Experimentally, I (Cmce) has a band gap of 1.3 eV. monoclinic elemental iodine (I) (space group #13) was studied in rVV10, where its theoretical minimum direct band gap equals 0.898 eV.
monoclinic CsClF2 (space group #12) was studied in HSE06, where its theoretical minimum direct band gap equals 5.761 eV.
orthorhombic ordered In0.25Al0.75N (space group #25) was studied in HSE06, where its theoretical minimum direct band gap equals 3.275 eV.
Within HSE06, KAuO (space group I4/mmm) is found to have a theoretical minimum direct band gap of 2.982 eV.
trigonal CsTiO6Cl (space group #149) (ε_biax = +2.4% in the (0001) plane) was studied in B1WC, where its theoretical minimum direct band gap equals 2.700 eV.
When unstrained AlAs (zincblende, F-43m) is measured, the smallest direct gap is 3.02 eV (300 K, earlier measurement quoted from literature). wurtzite aluminium arsenide (-3.6% uniaxial deformation along [0001], cell otherwise fixed) was studied in HSE06, where its theoretical minimum direct band gap equals 2.202 eV.
rhombohedral K3Cu3P2 (space group #166) was studied in DD-PBE0, where its theoretical minimum direct band gap equals 2.191 eV.
monoclinic Ca2CN2BrI (space group #8) was studied in HSE06, where its theoretical minimum direct band gap equals 4.879 eV.
Within HSE06, a (11-20)-oriented surface of trigonal Na2ThF6 (space group #162) (d_slab = 8.4 Å) is found to have a theoretical minimum direct band gap of 7.272 eV.
Experimentally, SrCu2SiS4 (P31) has a smallest direct gap of 3.4 eV (powder, diffuse reflectance). Within PBEsol+D3(BJ), tetragonal SrCu2SiS4 (space group #121) is found to have a theoretical minimum direct band gap of 0.984 eV.
tetragonal In2AlN3 (space group #119) was studied in HSE06, where its theoretical minimum direct band gap equals 1.545 eV.
Within HSE06+D3(BJ), triclinic ordered Mg0.5Zn0.5I1.5Br0.5 (space group #1) is found to have a theoretical minimum direct band gap of 4.468 eV.
Within PBEsol, hexagonal RbScS2 (space group #194) is found to have a theoretical minimum direct band gap of 2.500 eV.
orthorhombic strontium trisulfide (SrS3) (space group #41) (ε_biax = -2.4% in the (001) plane) was studied in B3LYP, where its theoretical minimum direct band gap equals 2.661 eV.
monoclinic Rb2AuCuSe2 (space group #12) (in the unit cell of Rb2AuCuTe2) was studied in HSE06, where its theoretical minimum direct band gap equals 2.271 eV.
tetragonal GaB2N2P (space group #119) (ε_biax = -0.5% in the (110) plane) was studied in DD-r2SCANH, where its theoretical minimum direct band gap equals 2.028 eV.